Q: What does HSE give for ordered InAs₀.₆Sb₀.₄ [I4̄m2]?
A: The calculated band gap Eg is 0.16 eV.
In the lab, InAs0.6Sb0.4 (random alloy without CuPt ordering, F-43m) shows a band gap of 0.12 eV (film, 13 K, photoluminescence).

Q: What does r²SCAN give for ordered CaIn₀.₅Ga₀.₅ [Fm3̄m]?
A: The nearest-neighbour bond length d(Ca–Ga) is 3.25 Å and the nearest-neighbour bond length d(Ca–In) is 3.25 Å.